Calculated properties

| Crystal | Symmetry | Case | Theory | Remark | Volume [Å^3/atom] | lab value |
|---|---|---|---|---|---|---|
| InAlTe2 | I4/mcm | initial space group C2/c | PBEsol | - | 29 | - |
| Na2SnGeBr6 | R3 | - | HISS | doubtful: the cell's symmetry or starting geometry may have kept it from a lower structure | 31 | - |
| KTmS2 | R-3m | - | r2SCAN+rVV10 | - | 25 | volume 24.92 Å³/atom (293 K, diffraction) |
| BaCuCrF7 | Cc | - | r2SCAN+U | - | 13 | - |
| Ba3Bi2F12 | P1 | - | r2SCAN | - | 17 | - |
| spinel Y2ZnSe4 | - | - | r2SCAN+rVV10 | - | 27 | - |
| PtCuAgZn | P4mm | - | r2SCAN | - | 14 | - |
| ZrTiSi | P4/nmm | - | mBEEF | - | 18 | - |
| NbNO5 | P4/nmm | - | PET-MAD-S 1.6 (machine-learned potential) | - | 11 | - |
| Zn2Ge2AsP2Sb | P1 | - | r2SCAN | - | 22 | - |
| Y2BC3 | Imm2 | - | MACE-MPA-0 (machine-learned potential) | - | 10 | - |
| WMoTeSeS2 | P3m1 | - | r2SCAN+rVV10 | - | 20 | - |
| Sn3Ge5 | P-43m | - | LDA | - | 26 | - |
| La3NiPd2Sn3 | P-62m | - | r2SCAN | - | 23 | - |
| PtCuZn2 | I4/mmm | - | r2SCAN | - | 13 | - |
| Rh3PtSi2 | Pmc21 | - | r2SCAN | - | 14 | - |